First-principles data

formula  symmetry  system  method  remark  result  experiment
AgCu4Sb3Sr2  P-4m2, No. 115  -  r²SCAN  -  mean Bader basin volume (Sr) 19.2 Å³; mean Bader basin volume (Cu) 16.6 Å³; mean Bader basin volume (Ag) 21.9 Å³; mean Bader basin volume (Sb) 29.7 Å³  -
Ba3P3Sn  P21/c, No. 14  conduction electrons  r2SCAN+SOC  The undoped crystal's own electrons and holes change the coefficient by 10 μV/K or more up to 10¹⁸ per cm³ at 900 K, and the second set's often at heavier doping and lower temperature too. Those values hang on the gap, and on giving electrons and holes the same relaxation time. r2SCAN usually makes a gap too narrow. HSE06 gives these bands a gap of 1.37 eV  Seebeck coefficient at 600 K (doping 1e+18 per cm³) -635 μV/K; Seebeck coefficient at 600 K (doping 1e+19 per cm³) -437 μV/K; Seebeck coefficient at 600 K (doping 1e+20 per cm³) -246 μV/K; Seebeck coefficient at 600 K (doping 1e+21 per cm³) -88 μV/K  -
orthorhombic lanthanum ferrite  -  -  r2SCAN+U  -  highest mode slope 6.6 cm-1/GPa; highest mode Gruneisen parameter 1.72; least Gruneisen parameter of modes from 50 cm-1 -1.8; bulk modulus 175 GPa  bulk modulus 170 GPa (powder, 290 K, high-pressure neutron diffraction to 5.5 GPa)
SrIn2S4  Fddd  Li on Sr's site, site 8b at 0.12 0.12 0.62  DD-RSH-CAM  further charges may be stable  transition level above valence band (0/-1) 0.74 eV; transition level below conduction band (0/-1) 3.09 eV  -
Hf3O8Sn  P1, No. 1  -  r2SCAN+rVV10  -  bulk modulus 220 GPa  -
Imm2 SrSi6N8(010) on P21 HfZrO4(001) [ferroelectric hafnia (100)]  -  -  r2SCAN+rVV10 with HSE06 band edges  -  valence offset (film less substrate) 2.52 eV; conduction offset (film less substrate) 1.25 eV  -
LaRhSr2  R3m, No. 160  -  r²SCAN  -  electrons outside the atoms per formula unit 0.05  -
ThSiS  I4/mmm  electrons  r2SCAN+SOC  The undoped crystal's own electrons and holes change the coefficient by 10 μV/K or more up to 10²¹ per cm³ at 300 K, up to 10²¹ at 600 K and up to 10²¹ at 900 K, and the second set's often at heavier doping and lower temperature too. Those values, of which some even have their sign reversed, hang on the overlap, and on giving electrons and holes the same relaxation time. r2SCAN can close a real gap. HSE06 gives these bands no gap  highest power factor over relaxation time (300 K) 44 ×10¹⁰ W/(m K² s)  -
Mo4Nb5Ti2  C2/m, No. 12  -  r²SCAN  -  elastic constant (C11) 294 GPa; elastic constant (C12) 136 GPa; elastic constant (C13) 134 GPa; elastic constant (C22) 303 GPa; elastic constant (C23) 125 GPa; elastic constant (C33) 282 GPa  -
La2O5Pd2  P42/m, No. 84  Pd interstitial (Pd_i)  r2SCAN with HSE06 band edges  further charges may be stable  zero phonon line (electron capture at charge +2) 1.71 eV; relaxation energy (electron capture at charge +2) 0.24 eV; mean phonon energy (electron capture at charge +2) 37 meV; emission peak if radiative (electron capture at charge +2) 1.46 eV  -
Na2MgTeS4  Imma  -  r²SCAN  -  mean Bader charge (Na) 0.86 e; mean Bader charge (Mg) 1.71 e; mean Bader charge (Te) 1.31 e; mean Bader charge (S) -1.18 e  -
Ni3Zn  I4/mmm, No. 139  -  r²SCAN  -  mean Bader charge (Ni) -0.09 e; mean Bader charge (Zn) 0.28 e  -
strontium tellurite  P21/c, No. 14  -  r²SCAN  -  shear modulus 28 GPa; Young's modulus 71 GPa  -
C2N2NbV3  Pmm2, No. 25  -  PET-OMat-S (machine-learned potential)  without LO-TO splitting  highest zone-center phonon 636 cm-1  -
C2NbTi  R-3m, No. 166  -  r2SCAN with the coupling to phonons  -  Sommerfeld coefficient γ in r2SCAN 4.49 mJ/(mol K²)  -
KCoIrCl6  C2  -  r2SCAN+U+rVV10  -  formation energy -1.15 eV/atom  -